DFT results

| compound | space group | case | method | result | experimental value |
|---|---|---|---|---|---|
| Ca2Pt4Si3As | P-4m2 | - | r2SCAN | ε′(633 nm) -8.5; optical dielectric constant (imaginary part, 633 nm) 13 | - |
| strontium niobium oxide Sr4Nb2O9 | P6_3/m | fluorine on the oxygen site (F_O), 6h site at (0.45, 0.04, 0.25) | r2SCAN with HSE06 band edges | donor level (+/0) above Ev 4.20 eV; acceptor level (0/-) above Ev 4.61 eV | - |
| potassium lanthanum actinium telluride K3La2AcTe6 | C2/m | - | r2SCAN+rVV10 | CBM effective mass 0.56 m_0 | - |
| CsSc(SeO3)2 | Pnma | - | vdW-DF-cx | atomic volume 17.0 A^3/atom | volume 17.12 Å³/atom (298 K, diffraction) |
| intermetallic TiRhPdZn | I-4m2 | - | r2SCAN | worst-axis resistivity scaling figure of merit ρ0 × λ 54.3 ×10⁻¹⁶ Ω m² | - |
| Ba2Cu3As4 | Ibam | - | r2SCAN | Ba 5d partial density of states at the Fermi level per eV per Ba atom 0.12; Cu 3d partial density of states at the Fermi level per eV per Cu atom 0.17; As 4s partial density of states at the Fermi level per eV per As atom 0.019; As 4p partial density of states at the Fermi level per eV per As atom 0.40 | - |
| intermetallic Zr4MoNi | F-43m | - | r2SCAN | mean Bader atomic volume of zirconium 17.8 Å3; mean Bader atomic volume of molybdenum 25.7 Å3; mean Bader atomic volume of nickel 22.4 Å3 | - |
| RaSr2OsO6(O2) | P2/m | - | r2SCAN | first-neighbor distance r(O–O) 1.47 angstrom; NN Os–O separation 1.85 angstrom; NN Sr–O separation 2.49 angstrom; NN Ra–O separation 2.84 angstrom | - |
| Bi4Ge3O12 | I-43d | on the r2SCAN structure | evGW0 | theoretical minimum vertical gap between the valence and conduction bands 5.87 eV | band gap 4.1 eV (eulytite, 298 K, approximate value) |
| yttrium silicide Y2Si3 | Pnma | - | r2SCAN | E_f -0.72 eV atom⁻¹ | - |
| hafnium tantalum boride HfTaB4 | Immm | - | r2SCAN | atomic volume 9.5 A^3/atom | - |
| Pb(111) on ZrO2(001) (baddeleyite structure) | - | - | r2SCAN+rVV10 | interface spacing 2.45 angstrom | - |